TlSc(SO4)2 in P-3m1 by DFT (r2SCAN) => cell volume per atom 15.9 Å³/atom
Cd3BeS4 in I-42m, no. 121 by hybrid DFT (HSE06) => cell volume per atom 22.1 Å³/atom
Cu2InGaSe4 in I-4 by MS0 => cell volume per atom 23.1 Å³/atom
La2Zn5Al3 in P-4m2, at 4.5 GPa by SOGGA => cell volume per atom 18.3 Å³/atom
CdSiAsP in I212121, 1 + 1 superlattice by DFT (r2SCAN) => cell volume per atom 22.5 Å³/atom
ordered HfTe0.75Se1.25 in R3m, no. 160 by DFT (r2SCAN) => cell volume per atom 28.4 Å³/atom
Cu3BiO6 in Cmmm, no. 65 by DFT-PBEsol => cell volume per atom 11.1 Å³/atom
TiNb2Ir in Ama2, no. 40 by DFT (r2SCAN) => cell volume per atom 16.5 Å³/atom
Co3Ni in C2/m, no. 12 by EAM (force field) => cell volume per atom 11.1 Å³/atom
InAlSe3 in C2/m, no. 12 by HSE06+D3(BJ) => cell volume per atom 25.3 Å³/atom
Y4PdSe2S in P2/m, no. 10 by DFT (r2SCAN) => cell volume per atom 23.5 Å³/atom
GaReI6 in R3m by r2SCAN+rVV10 => cell volume per atom 43.4 Å³/atom
Sc6SiGeC2 in Fm-3m, no. 225, (001) biaxial strain, ε = +0.8% by hybrid DFT (HSE06) => cell volume per atom 17.5 Å³/atom
EuPd3 in Pm-3m by DFT (r2SCAN) => cell volume per atom 17.9 Å³/atom
TiCo5 in F-43m, no. 216, (001) biaxial strain, ε = +0.75% by MACE-MPA-0 (machine-learned potential) => cell volume per atom 12.0 Å³/atom
LuMgTiH7 in R-3m by r2SCAN+rVV10 => cell volume per atom 8.2 Å³/atom
dinickel germanide in P4/nmm, no. 129 by revTPSS => cell volume per atom 11.9 Å³/atom
Li6MnBr8 in Fm-3m by r2SCAN+U => cell volume per atom 22.2 Å³/atom
MgNi2Al3 in P4/mmm, no. 123 by DFT (r2SCAN) => cell volume per atom 14.0 Å³/atom
BaAl4Se7 in Pc, no. 7 by RPBE => cell volume per atom 29.1 Å³/atom; vs experimental value: volume = 25.32 Å³/atom (93 K, diffraction)
Sn3S2Se2Te2 in P3m1, no. 156 by rev-vdW-DF2 => cell volume per atom 27.6 Å³/atom
WCo5 in P-62m, no. 189 by DFT-PBEsol => cell volume per atom 10.9 Å³/atom
Ti4NiCu in P4/mmm, no. 123 by DFT-PBEsol => cell volume per atom 14.5 Å³/atom
MgHgS2 in R-3m by hybrid DFT (HSE06) => cell volume per atom 24.4 Å³/atom